Calculated properties

- Ti2SiP3 in P-4m2: r2SCAN real dielectric function ε_1(633 nm) 21, imaginary part of the dielectric function at 633 nm 19
- potassium niobate (KNbO3) in R-3: HSE06+BSE binding energy of the first direct exciton 1.336 eV, energy of the first bright exciton 4.464 eV, n at 589 nm including e–h interaction 2.071; vs experiment: KNbO3 (Amm2): refractive index = 2.2 (single crystal, at 633 nm)
- Ni2SbTe2 in P63/mmc: r2SCAN second-largest principal plasma energy ħω_p as a fraction of the largest 1, α_sol (flat surface) 44 %, visible light transmission (VLT) at 10 nm film thickness 22 %, −ε_1/ε_2 at 633 nm 0.00, reflectance at 633 nm 56 %, reflectance difference between polarizations at 633 nm 14 points
- LaCo4Ga6 in P-6m2: r2SCAN Drude plasma frequency 1.81 eV, v_F,rms 1.77 ×10⁵ m/s, product of electrical resistivity ρ and carrier mean free path λ 29.3 ×10⁻¹⁶ Ω m², minimum plasma frequency 1.81 eV, maximum plasma energy ħω_p 1.82 eV, product of resistivity and electron mean free path along the most favourable axis 28.9 ×10⁻¹⁶ Ω m²
- Sc2SbTe in P6_3/mmc: r2SCAN, with independent particles imaginary part of the film's refractive index at 365 nm 1.79, film refractive index at 365 nm 2.84
- 1L-CdBr2/1L-GaS: r2SCAN+rVV10 with HSE06 band edges conduction-band edge of the top layer above that of the bottom layer -0.00845 eV
- Tl2InVF6 in P-1: r2SCAN+U onset of opposite-spin states below the top of the valence band 0.56 eV, energy separation between the spin-up and spin-down conduction band minima 0.59 eV
- CaAuSb in P63mc: r2SCAN+SOC (remark: The undoped crystal's own electrons and holes change the coefficient by 10 μV/K or more up to 10²⁰ per cm³ at 300 K, up to 10²⁰ at 600 K and up to 10²⁰ at 900 K, and the second set's often at heavier doping and lower temperature too. Those values, of which some even have their sign reversed, hang on the overlap, and on giving electrons and holes the same relaxation time. r2SCAN can close a real gap) relaxation-time-normalized electrical conductivity of the undoped crystal at 300 K 16 ×10¹⁸ per Ω m s, relaxation-time-normalized electrical conductivity of the undoped crystal at 600 K 20 ×10¹⁸ per Ω m s, relaxation-time-normalized electrical conductivity of the undoped crystal at 900 K 23 ×10¹⁸ per Ω m s
- Ba3Pt2Zn2As4 in P-3m1: r2SCAN+rVV10 ε_2^inter(0.5 eV) 0.71, ε_2^inter(0.75 eV) 2.6, ε_2^inter(1 eV) 4.8, ε_2^inter(1.25 eV) 11, ε_2^inter(1.5 eV) 13, ε_2^inter(2 eV) 7.5
- NaLa6OsI12 in R-3, (11-20) surface, ending in I over I, from the bulk band edges: r2SCAN+rVV10 surface EA 3.81 eV
- Mo3Cu in Pm-3n: PBEsol electron-phonon coupling strength λ 0.594, average distance an electron travels between collisions at 300 K 3.414 nm
- Hf2V3Mn in R-3m: r2SCAN density of states at the Fermi energy 0.87 per eV per atom
- BaMnO2I in Cmcm: r2SCAN+SOC Mn orbital magnetic moment (spin quantization axis along b) -0.018 μB, I orbital magnetic moment (spin quantization axis along b) 0.000 μB
- junction between In0.1875Ga0.8125N and GaN, coherently strained to (0001)-oriented In0.1875Ga0.8125N: HSE06+SOC conduction-band edge of the second layer above that of the first layer 0.427 eV, theoretical bandgap of the first layer 2.38 eV, theoretical bandgap of the second layer 2.93 eV
- lanthanum arsenate (LaAsO4) in I4_1/amd, biaxial ε_∥ = -3%, (001) plane: optB88-vdW theoretical direct band gap 4.303 eV
- wurtzite indium arsenide in P6_3mc: HSE06 theoretical smallest direct band-gap energy E_g,dir 0.39 eV, theoretical energy gap including spin-orbit interaction 0.27 eV; vs experiment: InAs (wurtzite, P63mc): band gap = 0.48 eV (nanostructure, 10 K, polarized photocurrent spectroscopy), band gap = 0.44 eV (nanostructure, 300 K, polarized photocurrent spectroscopy)